{"formula": "defect chalcopyrite CdIn2Te4", "sg": "I-4", "xc": "r2SCAN meta-GGA", "theoretical electronic band gap [eV]": 1.4, "measured": "band gap 1.2 eV (295 K, photocurrent spectroscopy)"}
{"formula": "NaCu4As2", "sg": "R-3m, #166", "xc": "r2SCAN meta-GGA", "Vzz(Na) [×10²¹ V/m²]": -0.21, "(Vxx − Vyy)/Vzz at the Na site": 0.00, "Na NQCC (absolute value) [MHz]": 0.526, "highest Na NQR frequency [MHz]": 0.263, "Vzz(As) [×10²¹ V/m²]": -4.09, "(Vxx − Vyy)/Vzz at the As site": 0.00}